Calculated properties

DFT-r2SCAN run on tetragonal sodium nickel oxide Na4NiO4 [P-421c] finished: cell volume per atom = 13 Å^3/atom
DFT-r2SCAN run on tetragonal ytterbium gallium silicide Yb2GaSi2 [P4/mbm] finished: cell volume per atom = 20 Å^3/atom
DFT-PBE run on Ni3CdN [Pm-3m], +1% biaxial strain in the (001) plane finished: cell volume per atom = 12 Å^3/atom; vs experiment: unstrained Ni3CdN (Pm-3m): volume = 11.40 Å³/atom (diffraction)
r2SCAN+U run on Sr2HgNi2O5 [P-3m1] finished: cell volume per atom = 16 Å^3/atom
r2SCAN+rVV10 run on tetragonal NaYSi2O8H4 [I-4] finished: cell volume per atom = 9 Å^3/atom
DFT-HSE06 run on cubic cesium copper molybdenum chloride Cs2CuMoCl6 [Fm-3m] finished: cell volume per atom = 27 Å^3/atom
DFT-r2SCAN run on monoclinic rubidium gallium selenide RbGaSe2 [C2/c] finished: cell volume per atom = 30 Å^3/atom
rigid-ion Morse (force field) run on MgO [Fm-3m], at 12 GPa finished: cell volume per atom = 9 Å^3/atom; vs experiment: MgO (Fm-3m) at ambient pressure: volume = 9.33 Å³/atom (298 K, diffraction)
DFT-r2SCAN run on gallium arsenide GaAs, under 0.5 GPa pressure finished: cell volume per atom = 23 Å^3/atom; vs experiment: GaAs (F-43m) at ambient pressure: volume = 22.59 Å³/atom (diffraction)
DFT-r2SCAN run on LiCu3N [Pm-3m] finished: cell volume per atom = 11 Å^3/atom
DFT-r2SCAN run on monoclinic nickel phosphide NiP4 [Pc] finished: cell volume per atom = 16 Å^3/atom
DFT (LDA) run on MoSTe [F-43m] finished: cell volume per atom = 21 Å^3/atom
r2SCAN+rVV10 run on B2NAs [P-4m2], -2% biaxial strain in the (001) plane finished: cell volume per atom = 9 Å^3/atom
DFT-PBEsol run on orthorhombic chromium manganese oxide CrMnO4 [Cmmm], under 5 GPa pressure finished: cell volume per atom = 9 Å^3/atom; vs experiment: CrMnO4 (Cmcm) at ambient pressure: volume = 12.84 Å³/atom (298 K, diffraction)
r2SCAN+rVV10 run on ZrSb [Cmcm] finished: cell volume per atom = 24 Å^3/atom
PET-OMAD-S (machine-learned potential) run on trigonal calcium cadmium phosphide CaCd2P2 [P-3m1] finished: cell volume per atom = 22 Å^3/atom; vs experiment: volume = 22.28 Å³/atom (diffraction)